Computed values

Calculations on CsNi2Se2 (space group No. 65) (double counting: fixed, kelvin: 600) with PBEsol+DMFT at 600 K with a fixed double counting, paramagnetic yield a DMFT bandgap Eg in the PM phase of 0.0 eV, a ratio of the DMFT effective mass to the band mass of 1.9, a γ per formula unit (DMFT) of 27.5 mJ/(mol K²), a max. long-lived local moment mz (DMFT, PM phase) of 0.3 Bohr magnetons and a maximum root-mean-square z component of the instantaneous local moment in DMFT of 1.07 Bohr magnetons. Experiment gives CsNi2Se2 (I4/mmm) a band gap of 0 eV (metallic, no gap).
Calculations on Ni4H (space group No. 221) (double counting: fixed, kelvin: 600) with PBEsol+DMFT at 600 K with a fixed double counting, paramagnetic yield a DMFT bandgap Eg in the PM phase of 0.0 eV, a ratio of the DMFT effective mass to the band mass of 2.0, a γ per formula unit (DMFT) of 55.6 mJ/(mol K²), a max. long-lived local moment mz (DMFT, PM phase) of 0.3 Bohr magnetons and a maximum root-mean-square z component of the instantaneous local moment in DMFT of 1.05 Bohr magnetons.
Calculations on Ba2Mn2CP2 (space group No. 12) (double counting: fixed, kelvin: 600) with PBEsol+DMFT at 600 K with a fixed double counting, paramagnetic yield a DMFT bandgap Eg in the PM phase of 0.0 eV, a max. long-lived local moment mz (DMFT, PM phase) of 3.4 Bohr magnetons and a maximum root-mean-square z component of the instantaneous local moment in DMFT of 3.56 Bohr magnetons.
With PBEsol+DMFT at 600 K with a fixed double counting, paramagnetic, we obtain for ScVH4 (space group No. 123) (double counting: fixed, kelvin: 600) a DMFT bandgap Eg in the PM phase of 0.0 eV, a ratio of the DMFT effective mass to the band mass of 1.9, a γ per formula unit (DMFT) of 14.5 mJ/(mol K²), a max. long-lived local moment mz (DMFT, PM phase) of 0.9 Bohr magnetons and a maximum root-mean-square z component of the instantaneous local moment in DMFT of 2.03 Bohr magnetons.
Calculations on Na2Co3Ni9Ge4As3 (space group No. 174) (double counting: fixed, kelvin: 600) with PBEsol+DMFT at 600 K with a fixed double counting, paramagnetic yield a DMFT bandgap Eg in the PM phase of 0.0 eV, a ratio of the DMFT effective mass to the band mass of 1.4, a γ per formula unit (DMFT) of 41.9 mJ/(mol K²), a max. long-lived local moment mz (DMFT, PM phase) of 0.3 Bohr magnetons and a maximum root-mean-square z component of the instantaneous local moment in DMFT of 1.45 Bohr magnetons.
With PBEsol+DMFT at 600 K, paramagnetic, we obtain for TlMnF4 (space group No. 15) (double counting: following, kelvin: 600) a DMFT bandgap Eg in the PM phase of 2.4 eV, a max. long-lived local moment mz (DMFT, PM phase) of 3.9 Bohr magnetons and a maximum root-mean-square z component of the instantaneous local moment in DMFT of 3.98 Bohr magnetons.
Calculations on ZnTi2Se4 (space group No. 227) (double counting: fixed, kelvin: 600) with PBEsol+DMFT at 600 K with a fixed double counting, paramagnetic yield a DMFT bandgap Eg in the PM phase of 0.0 eV, a ratio of the DMFT effective mass to the band mass of 1.8, a γ per formula unit (DMFT) of 36.2 mJ/(mol K²), a max. long-lived local moment mz (DMFT, PM phase) of 0.6 Bohr magnetons and a maximum root-mean-square z component of the instantaneous local moment in DMFT of 1.58 Bohr magnetons.
Calculations on Ca2MnO3 (space group No. 164) (u: 6.5, double counting: following, kelvin: 600) with PBEsol+DMFT at 600 K with U = 6.5 eV, paramagnetic yield a DMFT bandgap Eg in the PM phase of 4.7 eV, a max. long-lived local moment mz (DMFT, PM phase) of 4.9 Bohr magnetons and a maximum root-mean-square z component of the instantaneous local moment in DMFT of 4.88 Bohr magnetons.
With PBEsol+DMFT at 1200 K with a fixed double counting, paramagnetic, we obtain for MnCo3N (space group Pm-3m) (double counting: fixed, kelvin: 1200) a DMFT bandgap Eg in the PM phase of 0.0 eV, a max. long-lived local moment mz (DMFT, PM phase) of 3.9 Bohr magnetons and a maximum root-mean-square z component of the instantaneous local moment in DMFT of 4.03 Bohr magnetons.
With PBEsol+DMFT at 600 K with a fixed double counting, paramagnetic, we obtain for ZrVAs (space group Pnma) (double counting: fixed, kelvin: 600) a DMFT bandgap Eg in the PM phase of 0.0 eV, a ratio of the DMFT effective mass to the band mass of 1.2, a γ per formula unit (DMFT) of 5.2 mJ/(mol K²), a max. long-lived local moment mz (DMFT, PM phase) of 0.2 Bohr magnetons and a maximum root-mean-square z component of the instantaneous local moment in DMFT of 1.87 Bohr magnetons.
Calculations on Ba2FeSnO6 (space group No. 123) (double counting: fixed, kelvin: 600) with PBEsol+DMFT at 600 K with a fixed double counting, paramagnetic yield a DMFT bandgap Eg in the PM phase of 0.0 eV, a max. long-lived local moment mz (DMFT, PM phase) of 3.4 Bohr magnetons and a maximum root-mean-square z component of the instantaneous local moment in DMFT of 3.54 Bohr magnetons.
Calculations on Mn3Ge2Sb (space group No. 63) (double counting: fixed, kelvin: 600) with PBEsol+DMFT at 600 K with a fixed double counting, paramagnetic yield a DMFT bandgap Eg in the PM phase of 0.0 eV, a max. long-lived local moment mz (DMFT, PM phase) of 3.0 Bohr magnetons and a maximum root-mean-square z component of the instantaneous local moment in DMFT of 3.26 Bohr magnetons.
With PBEsol+DMFT at 600 K, paramagnetic, we obtain for AgBiCr2O6 (space group No. 146) (double counting: following, kelvin: 600) a DMFT bandgap Eg in the PM phase of 0.0 eV, a max. long-lived local moment mz (DMFT, PM phase) of 2.6 Bohr magnetons and a maximum root-mean-square z component of the instantaneous local moment in DMFT of 2.88 Bohr magnetons.
With PBEsol+DMFT at 1200 K with a fixed double counting, paramagnetic, we obtain for Heusler Co2MnSb (double counting: fixed, kelvin: 1200) a DMFT bandgap Eg in the PM phase of 0.0 eV, a max. long-lived local moment mz (DMFT, PM phase) of 3.5 Bohr magnetons and a maximum root-mean-square z component of the instantaneous local moment in DMFT of 3.60 Bohr magnetons.
Calculations on KCoCl4 (space group I41/a) (double counting: fixed, kelvin: 600) with PBEsol+DMFT at 600 K with a fixed double counting, paramagnetic yield a DMFT bandgap Eg in the PM phase of 0.0 eV, a max. long-lived local moment mz (DMFT, PM phase) of 2.8 Bohr magnetons and a maximum root-mean-square z component of the instantaneous local moment in DMFT of 2.91 Bohr magnetons.
Calculations on ThFe2Ni3 (space group No. 191) (double counting: fixed, kelvin: 600) with PBEsol+DMFT at 600 K with a fixed double counting, paramagnetic yield a DMFT bandgap Eg in the PM phase of 0.0 eV, a ratio of the DMFT effective mass to the band mass of 3.2, a γ per formula unit (DMFT) of 78.8 mJ/(mol K²), a max. long-lived local moment mz (DMFT, PM phase) of 2.0 Bohr magnetons and a maximum root-mean-square z component of the instantaneous local moment in DMFT of 2.40 Bohr magnetons.